Simulation summary

compound, symmetry, system, lab value, theory, volume [Å³/atom]
Mn2FeGe (manganese iron germanide), P4/mmm, -, -, r2SCAN meta-GGA, 13.1
SnSe2, I-42d, -4.5% uniaxial strain along [110], unstrained SnSe2 (P-3m1): volume 25.64 Å³/atom (diffraction), GAM, 34.8
aeschynite-type calcium metatantalate, -, -, volume 12.41 Å³/atom (diffraction), r²SCAN+D4, 12.3
Zr2Ti4TaMoGe4, I4mm, -, -, HSE06 hybrid DFT, 16.7
La6P3Se2S, C2/m, -, -, r²SCAN+rVV10, 27.4
Ca3Cd2P4 (calcium cadmium phosphide), C2/m, -, -, DFT (PBEsol), 21.5
CaHf2N3 (calcium hafnium nitride), P63/mmc, -, -, r2SCAN meta-GGA, 12.5
AuCu2VSe4 (gold copper vanadium selenide), P-42m, -, -, BLYP, 27.0